Simulation summary

Ni3Gd2Si5 (Ibam, No. 72) by DFT (r2SCAN) -> field gradient Vzz (Gd) 5.52 ×10²¹ V/m², field gradient's asymmetry (Gd) 0.72, quadrupole coupling size (Gd) 170 MHz, highest NQR line (Gd) 92.0 MHz
B1 AlN by DFT-PBEsol -> bulk modulus 264 GPa [experiment: bulk modulus 295 GPa (powder, diamond anvil cell equation of state)]
SnAl4Se7 (Pc, No. 7), Fe-for-Al substitution (Fe_Al), Wyck. 2a, frac. coords. 0.5 0.07 0.0, most defect-favoring growth limit by r2SCAN+rVV10 with HSE06 band edges (remark: further charges may be stable) -> formation energy with Fermi level in mid gap 0.35 eV
NaO2F2 (C2/m) by AM05 -> lowest optical phonon at the zone centre (negative if imaginary) 39.05 cm⁻¹
Al0.0625Ga0.9375N/Al0.375Ga0.625N on GaN(0001) by HSE06 + spin-orbit coupling -> electron barrier from the first layer into the second 0.343 eV, theoretical first layer's gap 3.346 eV, theoretical second layer's gap 3.881 eV
In2Au2Sr (Pnma, No. 62) by DFT (r2SCAN) -> states at the Fermi level 0.43 per eV per atom
Ir2PdF9 (P321, No. 150) by DFT (r2SCAN) -> Curie temperature 78 K, mean field temperature 181 K, magnon bandwidth 406 meV
ReCs2Br2Cl4 (I4/mmm, No. 139) by r2SCAN+rVV10 -> electron mass (in the ab plane) 3.8 m_e, electron mass (along c) 45 m_e